DFT results

* Fr2ZnBr4 (P21/m): r2SCAN+rVV10 electrons per atom (filled shells, Zn 3d) 10, band centre from the valence band top (filled shells, Zn 3d) -5.28 eV, electrons per atom (filled shells, Br 4p) 5.7, band centre from the valence band top (filled shells, Br 4p) -1.07 eV
* NbRu5Al4 (P4/mmm): WC+SOC density of states within about 0.2 eV of the Fermi level 0.622 states/eV per atom
* Cd2SeS (P-4m2), Se antisite on the Cd site: r2SCAN+rVV10 with HSE06 band edges (remark: further charges may be stable) unpaired electrons (charge +2) 0.00, unpaired electrons (charge +1) 1, unpaired electrons (charge 0) 0.00
* manganese tin sulfide Mn2SnS4 (Cmmm): DFT (r2SCAN) electron density of states mass 0.53 m_e, effective density of conduction states at 300 K 9.6e+18 per cm³, distance to the next conduction band of its spin 1.66 eV, hole mass 0.67 m_e, hole density of states mass 0.95 m_e, effective density of valence states at 300 K 2.3e+19 per cm³
* InBi2O4F (C2/m): DFT (r2SCAN) energy above hull 51 meV/atom, cohesive energy 4.06 eV/atom, density 9.08 g/cm³, formation energy with spin-orbit coupling -1.537 eV/atom
* GeRuS (Pmn21): r2SCAN with spin–orbit coupling (remark: The undoped crystal's own electrons and holes change the coefficient by 10 μV/K or more up to 10¹⁸ per cm³ at 600 K and up to 10¹⁹ at 900 K, and the second set's often at heavier doping and lower temperature too. Those values, of which some even have their sign reversed, hang on the gap, and on giving electrons and holes the same relaxation time. r2SCAN usually makes a gap too narrow. HSE06 gives these bands a gap of 1.34 eV) undoped conductivity over relaxation time (600 K) 0.0078 ×10¹⁸ per Ω m s, undoped conductivity over relaxation time (900 K) 0.15 ×10¹⁸ per Ω m s
* W2O13P3 (P-1): r2SCAN+U hole mass (along a) 1.7 m_e
* MnBaSO (P21/m), on the lattice of BaCoSO: DFT (r2SCAN) highest zone-centre vibration of the computed cell 645.9 cm⁻¹
* copper chromium telluride CuCr2Te4 (Fd-3m): r2SCAN+rVV10 electrons per atom (filled shells, Cu 3d) 9.8, band centre from the Fermi level (filled shells, Cu 3d) -2.60 eV, electrons per atom (filled shells, Cr 3d) 4.9, band centre from the Fermi level (filled shells, Cr 3d) -2.08 eV, electrons per atom (filled shells, Te 5s) 1.8, band centre from the Fermi level (filled shells, Te 5s) -11.25 eV
* schafarzikite-type MgSb2O4, neutral O vacancy, site 8g at 0.18 0.68 0.25, O-rich: DFT (r2SCAN) formation energy 3.93 eV
* F-43m NbFeSb(110) on top of P-3m1 SrMg2Bi2(0001): r2SCAN+rVV10 work of separation 1.50 J/m², shortest distance across 2.53 Å, interface dipole 0.684 eV
* tetragonal perovskite potassium niobate: DFT (r2SCAN) field gradient Vzz (K) 0.021 ×10²¹ V/m², field gradient's asymmetry (K) 0.00, quadrupole coupling size (K) 0.031 MHz, highest NQR line (K) 0.015 MHz, field gradient Vzz (Nb) 5.73 ×10²¹ V/m², field gradient's asymmetry (Nb) 0.00; vs expt.: KNbO3 (Amm2): field gradient asymmetry = 0.8 (for Nb)